Values from experiment

- SmGaSb2 (C2221, Z = 4, 295 K, diffraction): volume of the conventional unit cell (measured) 412.4 Å³, or 25.77 Å³ per atom
- Cu4Mo5O17 (P-1, Z = 2, diffraction): volume of the conventional unit cell (measured) 632 Å³, or 12.15 Å³ per atom
- InP (zincblende, F-43m, Z = 4, table headed low temperature): volume of the conventional unit cell (measured) 202.2 Å³, or 25.27 Å³ per atom
- CaTbF6 (P42/m, 16 atoms per cell, 293 K, diffraction): volume of the conventional unit cell (measured) 214.1 Å³, or 13.38 Å³ per atom